Crystal	Symmetry	Case	Method	Remark	Result	experiment
BaAgSi6	P4/mmm	-	HSE06	-	enthalpy of formation 0.17 eV atom⁻¹	-
TiNiGe half-Heusler	-	-	MS-PBEl	-	cell volume per atom 14.8 Å^3/atom	-
Sr3Te2S	I4/mmm	strontium vacancy, site 2a at 0 0 0	r²SCAN+rVV10 with HSE06 band edges	-	zero-phonon line for electron capture in charge state -1 1.82 eV; dFC (electron capture, initial charge state -1) 0.46 eV; mean phonon energy Eph for capture of an electron by the -1 charge state 16 meV; lower-bound Huang-Rhys factor for capture of an electron by the defect with charge -1 27.7; classical barrier for nonradiative electron capture in the -1 charge state 1.02 eV; luminescence band maximum for radiative capture of an electron by the defect with charge -1 1.37 eV	-
barium indium oxide (Ba2In2O5)	Ima2	+2% biaxial strain in the (001) plane	DD-PBE0+SOC	-	calculated minimum direct energy gap 2.666 eV	Ba2In2O5 (Ima2): optical gap 2.94 eV (at an unstated temperature, by diffuse reflectance spectroscopy, on a polycrystal)
Zr2Ir2BiSb	Pm	-	r²SCAN	-	energy separation between the two highest valence bands 0.00 eV	-
Ag2SiTe3	Cc	electrons in the conduction band	HSE06 with spin–orbit coupling	-	thermopower at 300 K for a doping level of 1e+18 cm⁻³ -239 μV/K; thermopower at 300 K for a doping level of 1e+19 cm⁻³ -92 μV/K; thermopower at 300 K for a doping level of 1e+20 cm⁻³ -77 μV/K; thermopower at 300 K for a doping level of 1e+21 cm⁻³ -39 μV/K	-
Ba2PtF6	Cmce	-	r²SCAN	-	11 component of the elastic stiffness tensor in Voigt notation 88.7 GPa; 12 component of the elastic stiffness tensor in Voigt notation 49.6 GPa; 13 component of the elastic stiffness tensor in Voigt notation 49.4 GPa; 22 component of the elastic stiffness tensor in Voigt notation 73.5 GPa; 23 component of the elastic stiffness tensor in Voigt notation 56.3 GPa; 33 component of the elastic stiffness tensor in Voigt notation 73.7 GPa	-
KBaSeI	P4/mmm	-	PET-OMAD-S (machine-learned potential)	without LO-TO splitting	ω_max(Γ) 148 1/cm	-
TiFeRuSi	F-43m	antimony replacing silicon	r²SCAN with HSE06 band edges	-	(0/+1) thermodynamic transition level above the valence band edge 1.37 eV; (0/+1) thermodynamic transition level below the conduction band edge 0.00 eV	-
glassy Co0.51Fe0.29P0.2	-	-	r²SCAN	a learned potential made the glass	harmonic lattice specific heat CV at 100 K 0.242 J/(g K); harmonic lattice specific heat CV at 150 K 0.334 J/(g K); harmonic lattice specific heat CV at 200 K 0.384 J/(g K); harmonic lattice specific heat CV at 250 K 0.413 J/(g K); harmonic lattice specific heat CV at 300 K 0.430 J/(g K); harmonic lattice specific heat CV at 400 K 0.449 J/(g K)	-
Ca2CdBr6	C2/m	-	r²SCAN+rVV10	-	hole mass mh at 6 degrees from [10−1] 0.71 mₑ; hole effective mass at 24° from the normal to the ab plane 3.8 mₑ; hole effective mass along the b axis 5.2 mₑ	-
GaAl6NAs6	Cm	-	LMBJ	-	calculated E_gap 1.03 eV	-
Zn3Ni4Sb2O12	C2/c	-	r²SCAN+U	-	max. atomic-sphere spin moment ms 1.68 μ_B; average spin splitting within 1 eV below the valence band maximum 0.048 eV; average spin splitting in the lowest 1 eV of unoccupied states 0.00 eV; energy of the lowest competing magnetic order relative to the lowest altermagnetic order -0.3 meV per magnetic atom	-
Rb3Pb2USe6	C2/m	-	r²SCAN+rVV10	-	E_hull 0.0 meV atom⁻¹; cohesive energy of the solid 3.83 eV atom⁻¹; density ρ 5.96 g cm⁻³; ΔEf with SOC -1.227 eV atom⁻¹	-
Rb2Ti3O7	P21/m	-	r²SCAN	-	cell volume per atom 14.0 Å^3/atom	-
C4H8Cl2CuN2O4	C2/c	-	r²SCAN+rVV10	-	magnitude of CQ(Cu) 70.2 MHz; highest Cu NQR frequency 35.4 MHz; Vzz(Cl) 12.1 ×10²¹ V/m²; electric field gradient asymmetry η at the chlorine nucleus 0.10; magnitude of CQ(Cl) 24.0 MHz; highest Cl NQR frequency 12.0 MHz	-
SrBiO(AsO4)	P-1	at 300 K	r²SCAN	-	cubic-to-harmonic force ratio in percent at classical thermal displacements 16; percentage contribution of four-phonon processes to the scattering of heat-carrying phonons 8; 100 × κC/(κP + κC) 8	-
Y4SiSe2S	P2/m	-	r²SCAN	-	mean Bader charge on yttrium atoms 1.74 e; mean Bader charge on silicon atoms -2.22 e; mean Bader charge on selenium atoms -1.53 e; mean Bader charge on sulfur atoms -1.67 e	-
NbAl	P21/m	-	r²SCAN	-	average interband ε₂ between 800 and 2500 nm 31	-
Hf4CoCuP2	Pm	-	r²SCAN	-	Vzz(Co) -4.06 ×10²¹ V/m²; electric field gradient asymmetry η at the cobalt nucleus 0.17; magnitude of CQ(Co) 41.3 MHz; highest Co NQR frequency 8.82 MHz; Vzz(Cu) 3.59 ×10²¹ V/m²; electric field gradient asymmetry η at the copper nucleus 0.94	-
Hf3Pb	Cmcm	on the lattice of Hf3Sn	LAK	-	density of states N(E) averaged over approximately EF ± 0.2 eV 0.672 states/eV per atom	-
MgZn2-type TiZn2	-	-	PBEsol	-	room-temperature resistivity 45.0 uOhm cm	-
DyNiGa4	Cmcm	-	r²SCAN	-	ρλ along the worst axis 25.6 ×10⁻¹⁶ Ω m²	-
C4H6Cl10Sn4	P-1	-	revTPSS	-	calculated E_gap 3.13 eV	-
Ti2GaSb3	P-4m2	-	r²SCAN	-	net spin moment 0.00 μB per atom	-
Zr11Pt4Zn9	Cmmm	-	r²SCAN	-	shortest Zr–Pt bond length 2.70 Å; minimum Zn–Zn interatomic distance 2.78 Å; shortest Pt–Zn bond length 2.83 Å; shortest Zr–Zn bond length 2.85 Å	-
dehydroxylated pyrophyllite (Al2Si4O11)	P-1	phosphorus replacing silicon, site 2i at 0.23 0.51 0.7	r²SCAN+rVV10 with HSE06 band edges	-	(-1/+1) thermodynamic transition level above the valence band edge 4.50 eV; (-1/+1) thermodynamic transition level below the conduction band edge 1.62 eV	-
Mg2Sb2O7	C2/m	-	r²SCAN-L	-	enthalpy of formation -1.93 eV atom⁻¹	-
Ni2RhS4	Imma	-	r²SCAN	-	11 component of the elastic stiffness tensor in Voigt notation 154 GPa; 12 component of the elastic stiffness tensor in Voigt notation 69.5 GPa; 13 component of the elastic stiffness tensor in Voigt notation 57.3 GPa; 22 component of the elastic stiffness tensor in Voigt notation 166 GPa; 23 component of the elastic stiffness tensor in Voigt notation 58.6 GPa; 33 component of the elastic stiffness tensor in Voigt notation 167 GPa	-
Sr2Mg2Zn15	R-3m	-	r²SCAN	-	perceptual lightness L* 89; a* coordinate in CIELAB color space -1; b* value 0.00; C* value in CIELAB color space 1	-
rhombohedral MoB2(10-11) with a tetragonal Nb3Si(100) overlayer	-	-	r²SCAN+rVV10	-	ideal work of separation (W_sep) 4.59 J/m^2; shortest film–substrate distance 2.11 Å; work function difference (Nb3Si minus MoB2) -1.53 eV	-
P63/mmc WSe2(0001) on Pmc21 AlGaN2(100) [wurtzite (11-20)]	-	-	r²SCAN+rVV10 with HSE06 band edges	-	valence band offset ΔEv (positive if lower in AlGaN2) 1.62 eV; conduction band offset ΔEc (positive if lower in AlGaN2) -1.35 eV	-